Simulation summary

| crystal | space group | method | result | expt. |
|---|---|---|---|---|
| PbCd2Ni6Te3O18 | P63/m | r2SCAN+U | lead electric field gradient (V_zz) 22.0 ×10²¹ V/m²; quadrupole asymmetry parameter for lead 0.00; cadmium electric field gradient (V_zz) -7.68 ×10²¹ V/m²; quadrupole asymmetry parameter for cadmium 0.00; nickel electric field gradient (V_zz) -2.27 ×10²¹ V/m²; quadrupole asymmetry parameter for nickel 0.33 | - |
| C4H10Cl2S2Zn | P21/c | r2SCAN+rVV10 | zinc electric field gradient (V_zz) 4.77 ×10²¹ V/m²; quadrupole asymmetry parameter for zinc 0.58; magnitude of the Zn quadrupole coupling constant 14.1 MHz; maximum zinc nuclear quadrupole resonance (NQR) frequency 3.99 MHz | - |
| AgCu2TaS4 | I-42m | r²SCAN | tantalum electric field gradient (V_zz) -12.3 ×10²¹ V/m²; quadrupole asymmetry parameter for tantalum 0.00; magnitude of the Ta quadrupole coupling constant 942 MHz; maximum tantalum nuclear quadrupole resonance (NQR) frequency 202 MHz; sulfur electric field gradient (V_zz) -1.49 ×10²¹ V/m²; quadrupole asymmetry parameter for sulfur 0.57 | - |
| Hf2Co3Si4 | Pbcn | r²SCAN | hafnium electric field gradient (V_zz) -16.8 ×10²¹ V/m²; quadrupole asymmetry parameter for hafnium 0.89; magnitude of the Hf quadrupole coupling constant 1365 MHz; maximum hafnium nuclear quadrupole resonance (NQR) frequency 268 MHz | - |
| SrGa4S7 | Pmn21 | r²SCAN | strontium electric field gradient (V_zz) -2.77 ×10²¹ V/m²; quadrupole asymmetry parameter for strontium 0.18; magnitude of the Sr quadrupole coupling constant 20.4 MHz; maximum strontium nuclear quadrupole resonance (NQR) frequency 3.39 MHz | - |
| GdNHBr | P63mc | r2SCAN+rVV10 | bromine electric field gradient (V_zz) 6.96 ×10²¹ V/m²; quadrupole asymmetry parameter for bromine 0.00; magnitude of the Br quadrupole coupling constant 52.0 MHz; maximum bromine nuclear quadrupole resonance (NQR) frequency 26.0 MHz | - |
| CaCoSn2 | Cmcm | r²SCAN | calcium electric field gradient (V_zz) -2.03 ×10²¹ V/m²; quadrupole asymmetry parameter for calcium 0.80; magnitude of the Ca quadrupole coupling constant 2.01 MHz; maximum calcium nuclear quadrupole resonance (NQR) frequency 0.401 MHz; cobalt electric field gradient (V_zz) -4.14 ×10²¹ V/m²; quadrupole asymmetry parameter for cobalt 0.53 | - |
| Cs3PbIn3Br8 | R-3m | r2SCAN+rVV10 | cesium electric field gradient (V_zz) -6.87 ×10²¹ V/m²; quadrupole asymmetry parameter for cesium 0.09; magnitude of the Cs quadrupole coupling constant 0.570 MHz; maximum cesium nuclear quadrupole resonance (NQR) frequency 0.122 MHz; lead electric field gradient (V_zz) 0.95 ×10²¹ V/m²; quadrupole asymmetry parameter for lead 0.00 | - |
| NbVFe2 | P4/mmm | r²SCAN | niobium electric field gradient (V_zz) 0.31 ×10²¹ V/m²; quadrupole asymmetry parameter for niobium 0.00; magnitude of the Nb quadrupole coupling constant 2.38 MHz; maximum niobium nuclear quadrupole resonance (NQR) frequency 0.396 MHz; vanadium electric field gradient (V_zz) -0.06 ×10²¹ V/m²; quadrupole asymmetry parameter for vanadium 0.00 | - |
| Ni2IrZn4 | I4/mmm | r²SCAN | nickel electric field gradient (V_zz) -2.95 ×10²¹ V/m²; quadrupole asymmetry parameter for nickel 0.81; magnitude of the Ni quadrupole coupling constant 11.6 MHz; maximum nickel nuclear quadrupole resonance (NQR) frequency 6.38 MHz; quadrupole asymmetry parameter for zinc 1 | - |
| Y3MnInS7 | P63 | r²SCAN | indium electric field gradient (V_zz) -4.26 ×10²¹ V/m²; quadrupole asymmetry parameter for indium 0.00; magnitude of the In quadrupole coupling constant 79.5 MHz; maximum indium nuclear quadrupole resonance (NQR) frequency 13.3 MHz | - |
| La5Fe2Cu | I4/mcm | r²SCAN | iron electric field gradient (V_zz) 3.85 ×10²¹ V/m²; quadrupole asymmetry parameter for iron 0.28; copper electric field gradient (V_zz) -2.41 ×10²¹ V/m²; quadrupole asymmetry parameter for copper 0.00; magnitude of the Cu quadrupole coupling constant 12.8 MHz; maximum copper nuclear quadrupole resonance (NQR) frequency 6.42 MHz | - |
| BN | P63/mmc | r2SCAN+rVV10 | boron electric field gradient (V_zz) 2.92 ×10²¹ V/m²; quadrupole asymmetry parameter for boron 0.00; magnitude of the B quadrupole coupling constant 2.86 MHz; maximum boron nuclear quadrupole resonance (NQR) frequency 1.43 MHz; nitrogen electric field gradient (V_zz) -0.193 ×10²¹ V/m²; quadrupole asymmetry parameter for nitrogen 0.00 | quadrupole coupling 2.922 MHz (for B, for ¹¹B, at room temperature, by nuclear quadrupole resonance, on a flake about 30 nm thick) |
| C8H10BrNO | P-1 | r2SCAN+rVV10 | oxygen electric field gradient (V_zz) -17.3 ×10²¹ V/m²; quadrupole asymmetry parameter for oxygen 0.13; magnitude of the O quadrupole coupling constant 10.7 MHz; maximum oxygen nuclear quadrupole resonance (NQR) frequency 3.20 MHz; nitrogen electric field gradient (V_zz) 2.42 ×10²¹ V/m²; quadrupole asymmetry parameter for nitrogen 0.08 | - |
| Sr2Cu2NpS5 | C2/m | r²SCAN | strontium electric field gradient (V_zz) 4.24 ×10²¹ V/m²; quadrupole asymmetry parameter for strontium 0.07; magnitude of the Sr quadrupole coupling constant 31.3 MHz; maximum strontium nuclear quadrupole resonance (NQR) frequency 5.21 MHz; copper electric field gradient (V_zz) 1.99 ×10²¹ V/m²; quadrupole asymmetry parameter for copper 0.00 | - |
| BaSrNi | C2/m | r2SCAN+rVV10 | barium electric field gradient (V_zz) -5.27 ×10²¹ V/m²; quadrupole asymmetry parameter for barium 0.31; magnitude of the Ba quadrupole coupling constant 30.1 MHz; maximum barium nuclear quadrupole resonance (NQR) frequency 15.3 MHz; strontium electric field gradient (V_zz) 4.62 ×10²¹ V/m²; quadrupole asymmetry parameter for strontium 0.53 | - |
| C7H14CdN2O11P2 | P-1 | r2SCAN+rVV10 | cadmium electric field gradient (V_zz) -3.71 ×10²¹ V/m²; quadrupole asymmetry parameter for cadmium 0.57 | - |
| Ca2AlTiO6 | P21/c | r²SCAN | calcium electric field gradient (V_zz) -1.60 ×10²¹ V/m²; quadrupole asymmetry parameter for calcium 0.99; magnitude of the Ca quadrupole coupling constant 1.57 MHz; maximum calcium nuclear quadrupole resonance (NQR) frequency 0.302 MHz; aluminum electric field gradient (V_zz) 0.10 ×10²¹ V/m²; quadrupole asymmetry parameter for aluminum 0.32 | - |
| Ni4Se3S | Pmn21 | r²SCAN | sulfur electric field gradient (V_zz) 3.06 ×10²¹ V/m²; quadrupole asymmetry parameter for sulfur 0.66; magnitude of the S quadrupole coupling constant 5.13 MHz; maximum sulfur nuclear quadrupole resonance (NQR) frequency 2.75 MHz | - |
| FeVF6 | R-3 | r2SCAN+U | fluorine electric field gradient (V_zz) 10.2 ×10²¹ V/m²; quadrupole asymmetry parameter for fluorine 0.10 | - |
| YbBO2(OH) | P21/c | r²SCAN | hydrogen electric field gradient (V_zz) 2.22 ×10²¹ V/m²; quadrupole asymmetry parameter for hydrogen 0.14; magnitude of the H quadrupole coupling constant 0.153 MHz; maximum hydrogen nuclear quadrupole resonance (NQR) frequency 0.120 MHz; boron electric field gradient (V_zz) 2.53 ×10²¹ V/m²; quadrupole asymmetry parameter for boron 0.38 | - |
| Sr6Al7O16F | I-42d | r²SCAN | fluorine electric field gradient (V_zz) 1.46 ×10²¹ V/m²; quadrupole asymmetry parameter for fluorine 0.00 | - |
| YTiCo2 | P4/mmm | r²SCAN | yttrium electric field gradient (V_zz) -10.1 ×10²¹ V/m²; quadrupole asymmetry parameter for yttrium 0.00; titanium electric field gradient (V_zz) 2.77 ×10²¹ V/m²; quadrupole asymmetry parameter for titanium 0.00; magnitude of the Ti quadrupole coupling constant 16.5 MHz; maximum titanium nuclear quadrupole resonance (NQR) frequency 3.54 MHz | - |
| Y2MnZnC | P4/mmm | r²SCAN | zinc electric field gradient (V_zz) -0.39 ×10²¹ V/m²; quadrupole asymmetry parameter for zinc 0.00; magnitude of the Zn quadrupole coupling constant 1.16 MHz; maximum zinc nuclear quadrupole resonance (NQR) frequency 0.347 MHz; carbon electric field gradient (V_zz) -1.08 ×10²¹ V/m²; quadrupole asymmetry parameter for carbon 0.00 | - |